{"compound": "Bi2MgS4", "space_group": "C2/m", "system": "electrons", "method": "r2SCAN + spin-orbit coupling", "Seebeck coefficient S at T = 300 K and doping concentration 1e+18 cm⁻³ [uV/K]": -562, "Seebeck coefficient S at T = 300 K and doping concentration 1e+19 cm⁻³ [uV/K]": -364, "Seebeck coefficient S at T = 300 K and doping concentration 1e+20 cm⁻³ [uV/K]": -168, "Seebeck coefficient S at T = 300 K and doping concentration 1e+21 cm⁻³ [uV/K]": -10}
{"compound": "In2GeCl6", "space_group": "P-3m1, no. 164", "method": "HSE06", "calculated E_g (direct) [eV]": 2.929}
{"compound": "MnPd8", "space_group": "I4/mmm, no. 139", "system": "FM state", "method": "HSE06", "magnetic moment [μB per atom]": 0.81}
{"compound": "Ca2ZrIr3", "space_group": "P63/mmc, no. 194", "method": "r²SCAN", "resistivity ρ at 300 K [μΩ-cm]": 98.0}
{"compound": "CdAs2", "space_group": "I4122", "method": "HSE06, with r2SCAN's spin-orbit correction", "calculated bandgap of the PV cell absorber [eV]": 0.91, "observed": "band gap = 1.0 eV (tetragonal)"}
{"compound": "SrMgCoF6", "space_group": "P-31c", "system": "at 300 K", "method": "r2SCAN+U", "lattice heat conductivity [W/(m K)]": 4.0, "isotopically pure lattice thermal conductivity [W/(m K)]": 4.0, "phonon thermal conductivity for a grain size of 100 nm [W/(m K)]": 3.1, "lattice thermal diffusivity (D_lat) [mm²/s]": 1.6, "isochoric heat capacity per unit volume [MJ/(m³ K)]": 2.54, "anharmonic linewidth/frequency (heat-capacity-weighted, %)": 2.8}
{"compound": "(0 1 0) Cs2Cd2OSe2 surface", "space_group": "C2/m, no. 12", "system": "8.7 Å thick", "method": "HSE06", "E_vac − E_CBM [eV]": 2.35}
{"compound": "ZnMnFe4O8", "space_group": "F-43m, no. 216", "method": "r2SCAN+U", "slope of E_g versus pressure [meV/GPa]": -17.8, "calculated dE_g/d ln V [eV]": 3.18, "calculated slope of the minimum direct gap vs. ln(V/V_0) [eV]": 3.18, "volume scaling exponent of the magnetic moment": 0.11, "bulk modulus (K) [GPa]": 178}
{"compound": "HfZrGe2O8", "space_group": "I-4m2", "method": "r²SCAN", "mean onsite force constant of the hafnium atoms [N/m]": 341, "mean onsite force constant of the zirconium atoms [N/m]": 345, "mean onsite force constant of the germanium atoms [N/m]": 609, "mean onsite force constant of the oxygen atoms [N/m]": 276}
{"compound": "Sc3Pt2Zn3", "space_group": "P-62m, no. 189", "method": "r²SCAN", "EFG tensor eigenvalue V_zz for Sc [×10²¹ V/m²]": 4.61, "asymmetry parameter η of the Sc EFG tensor": 0.03, "magnitude of the Sc quadrupole coupling constant [MHz]": 24.5, "highest pure quadrupole resonance frequency of scandium [MHz]": 5.25, "EFG tensor eigenvalue V_zz for Zn [×10²¹ V/m²]": 6.24, "asymmetry parameter η of the Zn EFG tensor": 0.54}
{"compound": "Cd3ZnF8", "space_group": "Pm-3m", "method": "r²SCAN", "CBM effective mass [m0]": 0.41}
{"compound": "NaCdClBr2", "space_group": "P21/m", "method": "ωB97X", "calculated band gap [eV]": 9.07}
{"compound": "Nb6Mo5Al", "space_group": "Immm, no. 71", "method": "PET-MAD-S 1.6 (machine-learned potential)", "bulk modulus K [GPa]": 156}
{"compound": "cubic TaN(100) on CuAu3(100)", "method": "r2SCAN+rVV10", "interfacial work of separation [J/m^2]": 2.41, "shortest nearest-neighbor distance across the interface [Å]": 2.09, "work function of TaN minus that of CuAu3 [eV]": -1.83}
{"compound": "Y3Pd4", "space_group": "R-3", "method": "r²SCAN", "Drude plasma frequency in the a direction [eV]": 2.8, "c-axis plasma frequency [eV]": 3.1}
{"compound": "PbSn4S5", "space_group": "I4", "method": "r²SCAN", "atomic volume [Å³ per atom]": 25.4}
{"compound": "CaSc3Se4", "space_group": "Cmmm, no. 65", "method": "r²SCAN", "EFG tensor eigenvalue V_zz for Ca [×10²¹ V/m²]": 0.13, "asymmetry parameter η of the Ca EFG tensor": 0.35, "magnitude of the Ca quadrupole coupling constant [MHz]": 0.124, "highest pure quadrupole resonance frequency of calcium [MHz]": 0.026}
{"compound": "Ca2BN2H", "space_group": "Pnma, no. 62", "system": "temperature: 300 K", "method": "r²SCAN", "median group speed of heat-carrying modes in the direction of poorest heat conduction [km/s]": 2.3, "median lifetime of heat-carrying phonons along the direction of lowest thermal conductivity [ps]": 5.8}
{"compound": "Gd3GaO6", "space_group": "Cmc21", "method": "Boltzmann equation in r2SCAN", "remark": "without scattering by spins", "κ_L,max/κ_L,min at 300 K (r2SCAN, BTE)": 1.52, "lowest directional κ_L at 300 K (r2SCAN, phonon BTE) [W/(m K)]": 4.05, "r²SCAN-calculated mean κ_ph at 300 K [W/(m K)]": 5, "observed": "thermal conductivity = 3.2 W/(m K) (polycrystal, 98% dense, 295 K, laser flash)"}
{"compound": "LaY7O12", "space_group": "I212121, no. 24", "system": "hole carriers", "method": "r2SCAN + spin-orbit coupling", "Seebeck coefficient S at T = 600 K and doping concentration 1e+18 cm⁻³ [uV/K]": 728, "Seebeck coefficient S at T = 600 K and doping concentration 1e+19 cm⁻³ [uV/K]": 529, "Seebeck coefficient S at T = 600 K and doping concentration 1e+20 cm⁻³ [uV/K]": 331, "Seebeck coefficient S at T = 600 K and doping concentration 1e+21 cm⁻³ [uV/K]": 133}
{"compound": "Cr3S4", "space_group": "I41/amd, no. 141", "system": "double counting: following, bands: pbesol, kelvin: 600", "method": "PBEsol+DMFT at 600 K", "magnetic-ion contribution to the states at the poorer edge of the DMFT gap (0 if there is no gap or a wide band sets it) [%]": 27}
{"compound": "TiO(SO4)", "space_group": "Pnma, no. 62", "system": "electron transport", "method": "HSE06 + spin-orbit coupling", "maximum power factor divided by relaxation time at 300 K [×10¹⁰ W/(m K² s)]": 29, "maximum power factor divided by relaxation time at 600 K [×10¹⁰ W/(m K² s)]": 42, "maximum power factor divided by relaxation time at 900 K [×10¹⁰ W/(m K² s)]": 47}
{"compound": "SiH2Se", "space_group": "Pnna, no. 52", "method": "r2SCAN+rVV10", "EFG tensor eigenvalue V_zz for Si [×10²¹ V/m²]": -4.97, "asymmetry parameter η of the Si EFG tensor": 0.86, "EFG tensor eigenvalue V_zz for H [×10²¹ V/m²]": 1.38, "asymmetry parameter η of the H EFG tensor": 0.02, "magnitude of the H quadrupole coupling constant [MHz]": 0.095, "highest pure quadrupole resonance frequency of hydrogen [MHz]": 0.072}
{"compound": "YTiTaO6", "space_group": "P21/c", "system": "(011) surface", "method": "r²SCAN", "surface energy per unit area [J/m^2]": 1.24}
{"compound": "CrAl3", "space_group": "C2/m, no. 12", "method": "r²SCAN", "C44 [GPa]": 92.7, "C55 [GPa]": 71.0, "C66 [GPa]": 98.1, "C15 [GPa]": 3.8, "C25 [GPa]": 4.9, "C35 [GPa]": -12.0}
{"compound": "Sc6Au5Ga", "space_group": "Cmmm, no. 65", "method": "r²SCAN", "imaginary part of the interband dielectric function at 0.5 eV": 89, "imaginary part of the interband dielectric function at 0.75 eV": 43, "imaginary part of the interband dielectric function at 1 eV": 18, "imaginary part of the interband dielectric function at 1.25 eV": 13, "imaginary part of the interband dielectric function at 1.5 eV": 11, "imaginary part of the interband dielectric function at 2 eV": 9.2}
{"compound": "V5Fe4Co", "space_group": "P4/mmm, no. 123", "method": "r²SCAN", "mean interband ε″ (800–2500 nm)": 43}
{"compound": "La2C2O", "space_group": "C2/c, no. 15", "method": "r²SCAN", "atomic volume [Å³ per atom]": 19.1}
{"compound": "ordered TaPtSi0.5Ge0.5", "space_group": "Pmn21, no. 31", "method": "HISS+SOC", "electronic DOS in a window of about ±0.4 eV centered on the Fermi energy [states/eV per atom]": 0.389}
{"compound": "omega-Ti", "system": "ε_[0001] = +0.5%, uniaxial", "method": "rMS-RPBEl", "Fermi velocity averaged over the Fermi surface [10⁵ m/s]": 2.132, "ΔE vs. the undeformed cell [meV per atom]": 0.219, "stress along the uniaxial loading direction (positive for tension) [GPa]": 1.279}
{"compound": "TaCrIr2", "space_group": "I4/mmm", "method": "r²SCAN", "imaginary part of the interband dielectric function at 3 eV": 25, "imaginary part of the interband dielectric function at 5 eV": 14}
{"compound": "Zr3TiO8", "space_group": "I-42m", "system": "Mn on Ti's site", "method": "r2SCAN, against HSE06's band edges", "donor level below the CBM [eV]": 3.52, "acceptor transition level relative to the valence band maximum [eV]": 2.76, "depth ΔE of the deepest defect level from the closer of E_c and E_v [eV]": 2.37}